Computed values

Calculations on Sn₂CuBaS₄ (space group No. 63) with r²SCAN yield a Vzz at the Ba nucleus of 3.73 ×10²¹ V/m², a barium electric field gradient (EFG) asymmetry parameter of 0.18, a magnitude of e²qQ/h at the Ba site of 21.3 MHz, a highest zero-field quadrupole resonance frequency of the Ba nuclei of 10.7 MHz, a Vzz at the Cu nucleus of -2.65 ×10²¹ V/m² and a copper electric field gradient (EFG) asymmetry parameter of 0.08. Calculations on BaCdPF (space group P4/nmm) with r²SCAN yield an average on-site force constant of Ba of 86 N/m, an average on-site force constant of Cd of 77 N/m, an average on-site force constant of P of 92 N/m and an average on-site force constant of F of 58 N/m. With r2SCAN+rVV10, we obtain for the C₆H₅O₄N₃(101) surface (space group No. 2) an E_surf of 0.18 J/m2. Calculations on L12 FePd3 (space group Pm-3m) (at 5 GPa) with MS-PBEl yield a density of states within about 0.2 eV of the Fermi energy of 0.699 states/eV per atom, a mean Fermi velocity ⟨vF⟩ of 3.770 10⁵ m/s, a DOS spin polarization near EF of -42.30 % and a maximum atom-resolved spin moment of 3.422 μB. Experimentally, FePd3 (Cu3Au type, Pm-3m) at ambient pressure has an ordered moment of 2.7 μB (for Fe). Calculations on BaRhAl (space group Pnma) with r²SCAN yield a ħω_p of 3.37 eV, a Fermi velocity vF (rms) of 4.14 ×10⁵ m/s, a λ × ρ0 of 20.2 ×10⁻¹⁶ Ω m², a minimum plasma frequency of 3.19 eV, a max. plasma freq. of 3.65 eV and a product of bulk resistivity and mean free path (ρ0λ) along the optimal axis of 16.9 ×10⁻¹⁶ Ω m². With r²SCAN, we obtain for ordered PtSe₀.₂₅S₀.₇₅ (space group No. 115) a F_vib(50 K) of 42 meV per atom, a F_vib(100 K) of 38 meV per atom, a F_vib(200 K) of 22 meV per atom, a F_vib(298 K) of -3 meV per atom, a F_vib(600 K) of -123 meV per atom and a F_vib(1000 K) of -340 meV per atom. With HSE, we obtain for AuAgK₂O₂ (space group No. 12) a theoretical band gap of 2.81 eV. Calculations on C₂H₇N₃O₂ (space group No. 2) (P = 1 GPa) with HSE06+D3 yield a theoretical band gap of 5.12 eV. Calculations on UHfN₂ (space group No. 123) with PBEsol+SOC yield a density of states within about 0.4 eV of the Fermi energy of 0.958 states/eV per atom and a mixing enthalpy with respect to Fm3̄m UN and Fm3̄m HfN of -11.17 meV per atom. Calculations on KNa2TiCl6 (space group P1) with r2SCAN+U+rVV10 yield a net magnetization of 0.045 T. With r²SCAN, we obtain for ordered Sc₂AsSe₀.₅S₀.₅ (space group No. 10) a Vzz at the Se nucleus of -1.30 ×10²¹ V/m², a selenium electric field gradient (EFG) asymmetry parameter of 0.70, a Vzz at the S nucleus of -0.48 ×10²¹ V/m², a sulfur electric field gradient (EFG) asymmetry parameter of 0.89, a magnitude of e²qQ/h at the S site of 0.810 MHz and a highest zero-field quadrupole resonance frequency of the S nuclei of 0.455 MHz. With LDA, we obtain for TaMnSe₃ (space group No. 11) (P = 2 GPa) a theoretical band gap of 0.00 eV. With r²SCAN, we obtain for La₂O₂S (space group No. 194) a compression modulus of 104 GPa. With r2SCAN+rVV10, we obtain for NiAl(110) on Ti-ended Ti3SiC2(0001) (312 MAX structure) an ideal work of separation of 4.10 J/m2, a work of adhesion Wad (at most 2γ_metal) of 4.00 J/m2, a Young's contact angle of 0 deg and an interfacial distance of 2.30 Å. Calculations on Cd₅B₃O₉F (space group No. 8) with r²SCAN yield a compression modulus of 112 GPa. Calculations on K3DyAs2S8 (space group C2/c) with HSE (remark: 4f levels left out) yield a theoretical band gap of 2.77 eV. With HSE, we obtain for Ge on the As site (Ge_{As}) in SbAsTeSe₂ (space group No. 160) a (0/1-) level relative to the valence band maximum of 0.00 eV and a (0/1-) level's depth below the conduction band minimum of 0.48 eV. Calculations on a 2D slab of AsP₃ (space group No. 6) (2-layer slab) with r2SCAN+D3(BJ) yield a cleavage energy of 0.24 J/m2. Calculations on the random-alloy phase of Si₀.₀₃₃Mo₀.₉₆₇Te₂ (space group No. 194) with r2SCAN+rVV10 yield a ΔE_mix of 17.3 meV per atom, a solid-solution interaction parameter W of 1.606 eV per shared site, a mass per unit volume of 7.50 g/cc and a (V − V_Vegard)/V_Vegard of 0.2 %. With r²SCAN, we obtain for GaKP₂O₇ (space group No. 14) a splitting of the top two valence bands of 0.00 eV. Calculations on Mg2SeTe (space group R3m) (-1.2% biaxial strain in the (0001) plane) with GGA-PBEsol yield a lowest Γ-point phonon frequency excluding acoustic modes (imaginary reported as negative) of 42.07 1/cm. Calculations on Fe₂MgO₄ (space group No. 220) with r²SCAN yield a shear elastic modulus of 16 GPa and a Young modulus of 46 GPa. In experiments on Fe2MgO4 (alloy, Fd-3m), the shear modulus is 80.1 GPa (ultrasonics at 300 MPa). With r2SCAN with HSE06 band edges, we obtain for La on the Sr site (La_{Sr}) in Ta₆Sr₃Si₄O₂₆ (space group No. 189) (remark: further charges may be stable) an unpaired electron count at charge +1 of 0.00 and an unpaired electron count at charge 0 of 1. Calculations on AgRu₄Zr₅ (space group No. 123) with r²SCAN yield a mean Bader atomic volume of zirconium of 13.7 Å³, a mean Bader atomic volume of ruthenium of 21.9 Å³ and a mean Bader atomic volume of silver of 23.1 Å³.